PET-MAD-S 1.6 (machine-learned potential) run on WMoBSi (P3m1) finished: lowest optical-branch frequency at the BZ center (negative for an imaginary mode) = 183.3 1/cm
r2SCAN+rVV10 run on Sr2SiSe4 (P2_1) finished: static relative permittivity = 11.6
r²SCAN run on EuYTiO5 (europium yttrium titanium oxide) (P2_1/m) finished: formation energy from the elements = -3.51 eV per atom
r²SCAN run on Ni3In2S2 (R-3m) finished: volume = 16.1 Å^3/atom
r²SCAN run on Sr2CrRuO6 (strontium chromium ruthenium oxide) (R-3) finished: formation energy from the elements = -2.37 eV per atom
GFN1-xTB (tight binding) run on cooperite (PtS), under uniaxial strain of -2.25% in the [001] direction (remark: doubtful: it relaxed to a cell whose proportions differ from the given one's by over 8%) finished: energy relative to the unstrained structure = 2.401 meV per atom, uniaxial stress (tension positive) = -1.873 GPa
r²SCAN run on AlBN2 (R-3m) finished: conduction-band effective mass = 0.72 mₑ
r²SCAN run on Zn(SeCN)2 (P2_12_12_1) finished: calculated minimum vertical gap between the valence and conduction bands = 3.97 eV
r²SCAN run on G-phase Sc6Co16Si7 finished: total magnetic moment per atom = 0.00 Bohr magnetons per atom
r²SCAN run on TlUO3 (thallium uranium oxide) (Pm-3m) finished: thermal pressure coefficient at 300 K (r2SCAN) = 2.80 MPa/K
r2SCAN+rVV10 run on Ba2CuP2 (barium copper phosphide) (C2/m) finished: principal EFG component V_zz at Cu = -9.10 10²¹ V/m², asymmetry parameter of the electric field gradient at the copper site = 0.11, ν_NQR(⁶³Cu) = 24.26 MHz, ⁶³Cu quadrupole coupling constant = 48.42 MHz
LDA run on B20 FeSi, external pressure of 8 GPa (remark: doubtful: the gap is so narrow that the bands may be crossed or inverted) finished: calculated direct band gap = 0.138 eV [lab value: FeSi (P213) at ambient pressure: smallest direct gap 0.08 eV (single crystal, 4.2 K, infrared reflectivity and THz spectroscopy)]
r²SCAN run on MgAl2B6 (magnesium aluminum boride) (P6/mmm) finished: formation energy from the elements = -0.14 eV per atom
PBEsol with the coupling to phonons run on LiZr2PTe2 (R-3m) finished: Sommerfeld coefficient = 4.82 mJ/(mol K²)
r2SCAN+U run on Be2MnO3 (beryllium manganese oxide) (Cc) finished: maximum local moment m_max = 4.08 μ_B, magnetization = 0.00 T, energy of the lowest non-ferromagnetic order relative to the ferromagnetic state = -37 meV per magnetic atom
r²SCAN run on Th-U-Os compound ThUOs4 (F-43m) finished: volume = 18.4 Å^3/atom
PBEsol run on InScAl2O6 (indium scandium aluminum oxide) (P2_1/c) finished: volume = 10.8 Å^3/atom
r2SCAN+rVV10 run on Cs3Bi2Cl9 (P-3m1) finished: total magnetic moment per atom = 0.00 Bohr magnetons per atom
r2SCAN+rVV10 run on beta-BaB4O7 finished: total magnetic moment per atom = 0.00 Bohr magnetons per atom
r²SCAN run on Ta2Si (I4/mcm) finished: electron-phonon resistivity at 300 K = 36.0 uOhm cm [lab value: resistivity 124 μΩ cm (293 K)]
HSE06 run on LaAgZnAsP (P3m1) finished: calculated minimum vertical gap between the valence and conduction bands = 1.09 eV
PBE run on Ti4InAlN2 (P-6m2), neutral In-on-Ti antisite (site 1 of 2), 32-atom cell finished: average outward displacement of the defect's nearest neighbors = 0.103 Å, largest host-atom relaxation distance = 0.185 Å
r²SCAN run on ThFeSbN (P4/nmm) finished: total magnetic moment per atom = 0.00 Bohr magnetons per atom
r2SCAN+rVV10 run on Li2HgGeTe4 (I-42m) finished: mass density = 5.98 g/cm³, formation energy with respect to competing phases = 107 meV per atom, cohesion energy = 2.66 eV per atom, density of states at the Fermi level = 0.04 per eV per atom
PBE+D3(BJ) run on Li2ReCl6 (lithium rhenium chloride) (R-3), 2D form, 1L finished: largest local magnetic moment (spin contribution) = 2.206 μ_B
HSE06 run on BaCaP6 (P1) finished: calculated E_g = 0.78 eV
r²SCAN run on CsScCl3 (cesium scandium chloride) (P6_3/mmc) finished: volume = 29.2 Å^3/atom [lab value: volume 28.28 Å³/atom (diffraction)]
PBEsol run on rock-salt BaSe (Fm-3m) finished: lattice thermal conductivity at 300 K, averaged over x, y and z = 8.212 W/mK, average κ_L at 300 K (isotopically pure) = 8.432 W/mK
PBEsol run on ordered PbS0.75Se0.25 (R-3m), (11-20) surface plane, 4.2 Å thick film finished: surface energy σ = 0.27 J/m2
PET-OMAD-S+D3(BJ) (machine-learned potential) run on ordered GaSe0.5S0.5 (P-3m1), 2D form, 4-layer-thick film finished: energy of cleavage = 0.43 J/m2
PBE run on La-Re compound LaRe2 (Fd-3m) finished: volume = 20.1 Å^3/atom
PBEsol+D3 run on AuCuSb2 (gold copper antimonide) (P-3m1), (10-10) surface plane, 14.8 Å thick film finished: electron work function = 4.31 eV